Computed values

When Ti4NbGe3 (I4/mcm) is calculated with r2SCAN meta-GGA, the distance to the convex hull is 40 meV/atom, the E_coh is 5.28 eV atom⁻¹, the DOS at E_F is 0.67 per eV per atom, the bare Sommerfeld coefficient is 12.56 mJ/(mol K²) and the volumetric mass density is 6.47 g/cc.

When SnNi2Dy6 (Immm, no. 71) is calculated with r2SCAN meta-GGA (remark: 4f levels left out), the distance to the convex hull is 37 meV/atom, the DOS at E_F is 0.83 per eV per atom, the bare Sommerfeld coefficient is 17.64 mJ/(mol K²), the volumetric mass density is 8.88 g/cc and the formation energy with SOC is -0.435 eV atom⁻¹.

We ran r2SCAN meta-GGA on WFe3 (Immm) and found that its distance to the convex hull is 126 meV/atom, its E_coh is 5.36 eV atom⁻¹, its DOS at E_F is 0.49 per eV per atom, its bare Sommerfeld coefficient is 4.64 mJ/(mol K²), its volumetric mass density is 11.65 g/cc and its formation energy with SOC is 0.131 eV atom⁻¹.

As measured, PtSrAs (P63/mmc) has a Sommerfeld coefficient of 7.32 mJ/(mol K²). We ran r2SCAN meta-GGA on PtSrAs (I4_1md, no. 109) and found that its distance to the convex hull is 0.0 meV/atom, its E_coh is 4.61 eV atom⁻¹, its DOS at E_F is 0.36 per eV per atom, its bare Sommerfeld coefficient is 2.55 mJ/(mol K²), its volumetric mass density is 8.53 g/cc and its formation energy with SOC is -1.138 eV atom⁻¹.

We ran r2SCAN meta-GGA on AlCuCe (P-62m, no. 189) and found that its distance to the convex hull is 5 meV/atom, its E_coh is 4.18 eV atom⁻¹, its DOS at E_F is 0.96 per eV per atom, its bare Sommerfeld coefficient is 6.81 mJ/(mol K²) and its volumetric mass density is 6.34 g/cc.

We ran r²SCAN+U on PuK2RbI8 (P-1, no. 2) and found that its distance to the convex hull is 58 meV/atom, its DOS at E_F is 0.37 per eV per atom, its bare Sommerfeld coefficient is 10.6 mJ/(mol K²), its volumetric mass density is 4.48 g/cc and its DOS at the Fermi level (SOC included) is 0.35 per eV per atom.

When SnPd5Y (P4/mmm, no. 123) is calculated with r2SCAN meta-GGA, the distance to the convex hull is 17 meV/atom, the E_coh is 4.70 eV atom⁻¹, the DOS at E_F is 0.18 per eV per atom, the bare Sommerfeld coefficient is 2.94 mJ/(mol K²), the volumetric mass density is 9.76 g/cc and the formation energy with SOC is -0.708 eV atom⁻¹.

When ZnPt12Hf3 (P4/mmm, no. 123) is calculated with r2SCAN meta-GGA, the distance to the convex hull is 0.0 meV/atom, the E_coh is 6.52 eV atom⁻¹, the DOS at E_F is 0.42 per eV per atom, the bare Sommerfeld coefficient is 16.0 mJ/(mol K²), the volumetric mass density is 19.39 g/cc and the formation energy with SOC is -0.951 eV atom⁻¹.

We ran r2SCAN meta-GGA on Mo5Ta6Si (Immm, no. 71) and found that its distance to the convex hull is 79 meV/atom, its E_coh is 6.94 eV atom⁻¹, its DOS at E_F is 0.51 per eV per atom, its bare Sommerfeld coefficient is 14.5 mJ/(mol K²), its volumetric mass density is 13.37 g/cc and its formation energy with SOC is -0.233 eV atom⁻¹.

Experimentally, Ti0.2V0.8 (alloy, bcc, Im-3m) has a Sommerfeld coefficient of 10.5 mJ/(mol K²). When V4Ti (P4_2/mnm, no. 136) is calculated with r2SCAN meta-GGA, the distance to the convex hull is 96 meV/atom, the E_coh is 4.59 eV atom⁻¹, the DOS at E_F is 1.05 per eV per atom, the bare Sommerfeld coefficient is 12.35 mJ/(mol K²) and the volumetric mass density is 5.86 g/cc.

When MgRu2Sb (Fm-3m) is calculated with r2SCAN meta-GGA, the distance to the convex hull is 39 meV/atom, the E_coh is 4.45 eV atom⁻¹, the DOS at E_F is 0.35 per eV per atom, the bare Sommerfeld coefficient is 3.24 mJ/(mol K²), the volumetric mass density is 9.47 g/cc and the formation energy with SOC is -0.228 eV atom⁻¹.

We ran r2SCAN meta-GGA on GaPd6Fe2 (Fmmm, no. 69) and found that its distance to the convex hull is 25 meV/atom, its E_coh is 4.38 eV atom⁻¹, its DOS at E_F is 0.49 per eV per atom, its bare Sommerfeld coefficient is 10.35 mJ/(mol K²) and its volumetric mass density is 10.51 g/cc.

We ran r2SCAN meta-GGA on Y3Ca3Ge4 (Amm2, no. 38) and found that its distance to the convex hull is 88 meV/atom, its E_coh is 4.20 eV atom⁻¹, its DOS at E_F is 0.44 per eV per atom, its bare Sommerfeld coefficient is 10.3 mJ/(mol K²) and its volumetric mass density is 4.46 g/cc.

When Pt2Pd2Rh (C2/m, no. 12) is calculated with r2SCAN meta-GGA, the distance to the convex hull is 28 meV/atom, the E_coh is 5.01 eV atom⁻¹, the DOS at E_F is 1.23 per eV per atom, the bare Sommerfeld coefficient is 14.50 mJ/(mol K²), the volumetric mass density is 15.73 g/cc and the formation energy with SOC is -0.009 eV atom⁻¹.

When Y2MgRh2 (C2/c) is calculated with r2SCAN meta-GGA, the distance to the convex hull is 33 meV/atom, the E_coh is 4.88 eV atom⁻¹, the DOS at E_F is 0.51 per eV per atom, the bare Sommerfeld coefficient is 5.95 mJ/(mol K²) and the volumetric mass density is 6.44 g/cc.

When CuRh2Te4 (Fd-3m) is calculated with r2SCAN meta-GGA, the distance to the convex hull is 1 meV/atom, the E_coh is 3.81 eV atom⁻¹, the DOS at E_F is 0.46 per eV per atom, the bare Sommerfeld coefficient is 7.63 mJ/(mol K²), the volumetric mass density is 7.73 g/cc and the formation energy with SOC is -0.402 eV atom⁻¹.

When PdCuSe4 (C2/m, no. 12) is calculated with r2SCAN meta-GGA, the distance to the convex hull is 68 meV/atom, the E_coh is 3.18 eV atom⁻¹, the DOS at E_F is 0.37 per eV per atom, the bare Sommerfeld coefficient is 5.28 mJ/(mol K²) and the volumetric mass density is 6.89 g/cc.

When Zn3TaZr4 (P4/mmm, no. 123) is calculated with r2SCAN meta-GGA, the distance to the convex hull is 51 meV/atom, the E_coh is 4.58 eV atom⁻¹, the DOS at E_F is 0.68 per eV per atom, the bare Sommerfeld coefficient is 12.88 mJ/(mol K²), the volumetric mass density is 8.09 g/cc and the formation energy with SOC is -0.193 eV atom⁻¹.

When CuNi2GeO6 (R3) is calculated with r²SCAN+U, the distance to the convex hull is 84 meV/atom, the DOS at E_F is 0.15 per eV per atom, the bare Sommerfeld coefficient is 3.5 mJ/(mol K²) and the volumetric mass density is 6.16 g/cc.

When GaRu6V5 (Cmmm, no. 65) is calculated with r2SCAN meta-GGA, the distance to the convex hull is 15 meV/atom, the E_coh is 5.72 eV atom⁻¹, the DOS at E_F is 0.70 per eV per atom, the bare Sommerfeld coefficient is 19.8 mJ/(mol K²) and the volumetric mass density is 9.62 g/cc.

We ran r2SCAN meta-GGA on AlHf2Ge4 (P-4m2, no. 115) and found that its distance to the convex hull is 87 meV/atom, its E_coh is 4.90 eV atom⁻¹, its DOS at E_F is 0.27 per eV per atom, its bare Sommerfeld coefficient is 4.41 mJ/(mol K²), its volumetric mass density is 8.60 g/cc and its formation energy with SOC is -0.355 eV atom⁻¹.

When Ga4AgMg3 (Immm, no. 71) is calculated with r2SCAN meta-GGA, the distance to the convex hull is 97 meV/atom, the E_coh is 2.49 eV atom⁻¹, the DOS at E_F is 0.29 per eV per atom, the bare Sommerfeld coefficient is 5.52 mJ/(mol K²) and the volumetric mass density is 5.07 g/cc.

We ran r2SCAN meta-GGA on In5Ti2Zr5 (C2/m, no. 12) and found that its distance to the convex hull is 74 meV/atom, its E_coh is 4.45 eV atom⁻¹, its DOS at E_F is 0.48 per eV per atom, its bare Sommerfeld coefficient is 13.7 mJ/(mol K²) and its volumetric mass density is 7.23 g/cc.

When Ni2ZrSc2 (P4/mbm, no. 127) is calculated with r2SCAN meta-GGA, the distance to the convex hull is 73 meV/atom, the E_coh is 4.94 eV atom⁻¹, the DOS at E_F is 0.84 per eV per atom, the bare Sommerfeld coefficient is 9.90 mJ/(mol K²) and the volumetric mass density is 5.52 g/cc.

We ran r2SCAN meta-GGA on Zr3Co2Au3 (P-62m) and found that its distance to the convex hull is 22 meV/atom, its E_coh is 5.08 eV atom⁻¹, its DOS at E_F is 0.55 per eV per atom, its bare Sommerfeld coefficient is 10.40 mJ/(mol K²), its volumetric mass density is 11.79 g/cc and its formation energy with SOC is -0.504 eV atom⁻¹.

We ran r2SCAN meta-GGA on In2CuSc (I4/mmm, no. 139) and found that its distance to the convex hull is 11 meV/atom, its E_coh is 3.56 eV atom⁻¹, its DOS at E_F is 0.29 per eV per atom, its bare Sommerfeld coefficient is 2.72 mJ/(mol K²) and its volumetric mass density is 7.24 g/cc.

When Y6AsTe5 (C2/m, no. 12) is calculated with r²SCAN+rVV10, the distance to the convex hull is 12 meV/atom, the E_coh is 5.11 eV atom⁻¹, the DOS at E_F is 0.46 per eV per atom, the bare Sommerfeld coefficient is 13.2 mJ/(mol K²), the volumetric mass density is 6.09 g/cc and the formation energy with SOC is -1.628 eV atom⁻¹.

We ran r2SCAN meta-GGA on Ba4SnSb (I41/amd) and found that its distance to the convex hull is 25 meV/atom, its E_coh is 3.24 eV atom⁻¹, its DOS at E_F is 0.33 per eV per atom, its bare Sommerfeld coefficient is 4.62 mJ/(mol K²), its volumetric mass density is 4.53 g/cc and its formation energy with SOC is -0.920 eV atom⁻¹.

When IrCaSb (Pnma, no. 62) is calculated with r2SCAN meta-GGA, the distance to the convex hull is 20 meV/atom, the E_coh is 4.68 eV atom⁻¹, the DOS at E_F is 0.47 per eV per atom, the bare Sommerfeld coefficient is 3.33 mJ/(mol K²), the volumetric mass density is 9.07 g/cc and the formation energy with SOC is -0.745 eV atom⁻¹.

We ran r²SCAN+rVV10 on TiCo2Se3 (P2_1/m, no. 11) and found that its distance to the convex hull is 93 meV/atom, its E_coh is 4.50 eV atom⁻¹, its DOS at E_F is 0.31 per eV per atom, its bare Sommerfeld coefficient is 4.32 mJ/(mol K²) and its volumetric mass density is 5.71 g/cc.

We ran r2SCAN meta-GGA on Sn2Zr9Hf (P4/mmm, no. 123) and found that its distance to the convex hull is 47 meV/atom, its E_coh is 5.58 eV atom⁻¹, its DOS at E_F is 1.10 per eV per atom, its bare Sommerfeld coefficient is 31.0 mJ/(mol K²), its volumetric mass density is 7.56 g/cc and its formation energy with SOC is -0.243 eV atom⁻¹.

We ran r2SCAN meta-GGA on Co9ZrSc2 (R-3m, no. 166) and found that its distance to the convex hull is 29 meV/atom, its E_coh is 4.88 eV atom⁻¹, its DOS at E_F is 1.09 per eV per atom, its bare Sommerfeld coefficient is 30.8 mJ/(mol K²) and its volumetric mass density is 7.44 g/cc.